Simulation summary

* Cr2PaNpO8 (C2): r²SCAN+U effective density of valence states at 300 K 5.4e+19 per cm³, distance to the next valence band of its spin 0.18 eV, distance to the valence top of the other spin 0.27 eV
* Pt2Co2GeSi3 (Pm), +3.6% shear strain between [001] and [010]: DFT (PBEsol) density of states within about 0.2 eV of the Fermi level 0.233 states/eV per atom, energy relative to the unstrained cell 6.288 meV/atom, shear stress 4.159 GPa
* NbRuIn2Sn3 (Fmm2, No. 42): DFT (r2SCAN) density 8.32 g/cm³, energy above competing phases 75 meV/atom, cohesive energy 4.00 eV/atom, states at Fermi level 0.45 per eV per atom
* NaPaPuS4 (Imma, No. 74): r²SCAN+rVV10 energy above hull 97 meV/atom, cohesive energy 5.28 eV/atom, density 5.28 g/cm³, formation energy with spin-orbit coupling -1.841 eV/atom
* Gd3O(CO3)3(OH) (R3, No. 146): an estimate of Ce³⁺'s light (PBEsol ΔSCF and a learned potential's force constants, scaled to measurement) estimated energy of Ce³⁺'s 5d-4f emission 3.25 eV
* VRh2Cu (Pmmn, No. 59): DFT (r2SCAN) elastic constant (C11) 407 GPa, elastic constant (C12) 177 GPa, elastic constant (C13) 156 GPa, elastic constant (C22) 305 GPa, elastic constant (C23) 239 GPa, elastic constant (C33) 345 GPa
* Im-3m W(110) on Pnnm OsP2(001): r²SCAN+rVV10 with HSE06 band edges (remark: this method failed a lab check: a barrier's change between two metals on one substrate) electron barrier 0.85 eV, hole barrier 0.53 eV
* powellite (CaMoO4), niobium incorporated on the molybdenum sublattice: r²SCAN with HSE06 band edges (remark: further charges may be stable) zero phonon line (electron capture at charge 0) 3.43 eV, relaxation energy (electron capture at charge 0) 1.16 eV, mean phonon energy (electron capture at charge 0) 57 meV, lower bound on the Huang Rhys factor (electron capture at charge 0) 20.5, classical barrier to nonradiative capture (electron capture at charge 0) 1.11 eV, emission peak if radiative (electron capture at charge 0) 2.27 eV
* Cu2RuGa (P4/mmm, No. 123): DFT (r2SCAN) unscreened plasma energy of free electrons 4.50 eV, least unscreened plasma energy over polarisations 4.12 eV, lowest plasmon 16.39 eV, plasmonic quality −ε1/ε2 at 633 nm 0.01, sunlight absorbed by an opaque piece 45 %, daylight through a 10 nm film 24 %
* Ti3TaN4 (Pm-3m, No. 221): DFT (r2SCAN) volume 9.8 Å³ per atom
* MnRh2Zn (P4/mmm, No. 123): DFT (r2SCAN) nearest neighbours (Rh–Zn) 2.59 Å, nearest neighbours (Mn–Rh) 2.61 Å
* Mg2CdSeS2 (Cmc21, No. 36), fluorine incorporated on the selenium sublattice, growth conditions most conducive to defect formation: r²SCAN+rVV10 with HSE06 band edges (remark: further charges may be stable) formation energy with Fermi level in mid gap 1.02 eV
* cubic NaCl(100)/trigonal AgScSe2(10-12) interface, coincidence cell 2: r²SCAN+rVV10 work of separation 0.451 J/m², shortest distance across 2.75 Å, interface dipole -1.20 eV
* ordered Ta0.5Nb0.5N (Cm, No. 8): DFT (PBEsol) volume 12.8 Å³ per atom
* Cs2SrMgF6 (P4/mmm): r²SCAN shifted to the HSE06 gap refractive index at 589 nm (across c) 1.51, refractive index at 589 nm (along c) 1.50
* Yb4OCl6 (P63mc, No. 186): DFT (r2SCAN) static permittivity 9.7
* Fe3Ni (I4/mmm, No. 139), cobalt incorporated on the nickel sublattice, 1 in every 9 substituted: DFT (r2SCAN) net spin moment of the cell 83.38 μB, largest spin moment on one atom 3.041 μB
* Sc3PtGe3(20-1) slab (C2/m, No. 12): DFT (r2SCAN) work function 3.26 eV
* Ca2Rh5AlB2 (P4/mbm, No. 127): DFT (r2SCAN) colour CIELAB (L*) 74, colour CIELAB (a*) 0.00, colour CIELAB (b*) 5, colour CIELAB (C*) 5
* BaPbIn2Br6 (R3, No. 146): r²SCAN+rVV10 nearest neighbours (Pb–Br) 2.99 Å, nearest neighbours (In–Br) 3.05 Å, nearest neighbours (Ba–Br) 3.20 Å
* NbBrCl3 (C2/m): r²SCAN+rVV10 gap slope with pressure -43.1 meV/GPa, calculated gap slope with log volume 0.68 eV, calculated least direct gap slope with log volume 0.57 eV, hydrostatic bulk modulus 15.7 GPa
* amorphous 56HfO2–39ZrO2–5TiO2 (mol%): r²SCAN+rVV10 (remark: a learned potential made the glass; this method failed its lab check; its conductivities tend to be low) Allen-Feldman thermal conductivity at 300 K 0.890 W/(m K), thermal diffusivity at 300 K 0.351 mm²/s
* ZnRe2O8 (P-3m1, No. 164), positive charge carriers (holes): r²SCAN + SOC highest power factor over relaxation time (300 K) 25 ×10¹⁰ W/(m K² s), highest power factor over relaxation time (600 K) 34 ×10¹⁰ W/(m K² s), highest power factor over relaxation time (900 K) 33 ×10¹⁰ W/(m K² s)
* ZnScCrO4 (Imma, No. 74): r²SCAN+U bulk modulus 178 GPa